First-principles data

r2SCAN+U fit to orders, Monte Carlo run on HTT La2NiO4 finished: Néel temperature by the fit to orders = 195 K; vs experiment: La2NiO4 (Cmce): Néel temperature = 320 K (roughly, in a field of 1 T, by SQUID magnetometry, on a single crystal)